Computed values

compound & symmetry & system & method & result & experimental value \\
\hline
Rb2HfO3 & Cmcm & - & HSE06, on the structure from r2SCAN, of the electrons alone, at long wavelengths & HSE06 refractive index 1.693; HSE06-calculated refractive-index anisotropy Δn 0.068 & - \\
KAuTe & #194 & - & DFT-HSE06 & mass per unit volume 6.30 g cm⁻³ & - \\
Sn₃SSe₅ & #8 & two-dimensional crystal, 2 monolayers & r2SCAN+D3(BJ) & cleaving energy 0.3 J/m^2 & - \\
Zn2NBr & P3m1 & on the lattice of Zn2NI & PBE+rVV10L & lowest zone-center optical phonon frequency (negative if imaginary) 66.00 cm-1 & - \\
NaTlCl2 & R-3m & - & a fit to the RPA's screening (on r2SCAN's bands) & screening parameter 1.20 Å⁻¹ & - \\
rock-salt PbSe & #225 & - & DFT (LDA) & Voigt–Reuss–Hill shear modulus 32.67 GPa; polycrystalline Young's modulus (Hill) 82.71 GPa; C11 152.9 GPa; C12 11.82 GPa; C44 18.38 GPa; Poisson's ratio (Voigt–Reuss–Hill average) 0.266 & shear modulus = 26.2 GPa (isotropic average of measured elastic constants), Young's modulus = 66.9 GPa (clausthalite), C11 = 124 GPa (300 K), C12 = 19 GPa (300 K), C44 = 16.42 GPa (rock salt, 195.8 K), Poisson's ratio = 0.29 (300 K, from measured sound speeds, ultrasonic pulse-echo) \\
cubic BN & - & -4.5% (001) biaxial strain & DFT-PBE & strain-induced change in total energy 72.40 meV per atom; mean in-plane normal stress in the tension-positive convention -46.03 GPa & - \\
InGaN₂ & #160 & under uniaxial strain of -0.5% in the [0001] direction & PET-OMAD-S (machine-learned potential) & volume per atom 13 Å3/atom & - \\